{"formula": "hexagonal graphite (C)", "xc": "vdW-DF3-opt2", "volume [Å³/atom]": 8.6, "experiment": "volume = 8.82 Å³/atom (diffraction)"}
{"formula": "In1 Mn1 Ti2", "sg": "P4/mmm, No. 123", "xc": "MACE-MPA-0 (machine-learned potential)", "remark": "doubtful: it relaxed to a cell whose proportions differ from the given one's by over 8%", "volume [Å³/atom]": 16.1}
{"formula": "Ce1 Cs4 S8 Y3", "sg": "R-3m, No. 166", "xc": "r2SCAN+rVV10", "volume [Å³/atom]": 29.4}
{"formula": "Ca1 Gd2 Ni1 O5", "sg": "Immm, No. 71", "xc": "DFT (PBEsol)", "volume [Å³/atom]": 12.9}
{"formula": "face-centered cubic Y", "xc": "r2SCAN meta-GGA", "volume [Å³/atom]": 33.2, "experiment": "Y (P63/mmc): volume = 33.01 Å³/atom (diffraction)"}
{"formula": "In1 Mg1 Sc1 Zn1", "sg": "Pmmm, No. 47", "xc": "r2SCAN meta-GGA", "volume [Å³/atom]": 20.0}
{"formula": "Re1 S2 Te2 W1", "sg": "Cm, No. 8", "case": "at 2 GPa", "xc": "r2SCAN+D3(BJ)-ATM", "volume [Å³/atom]": 20.9}
{"formula": "Al1 Cu4 La1", "sg": "Cmmm, No. 65", "xc": "r2SCAN meta-GGA", "volume [Å³/atom]": 16.2}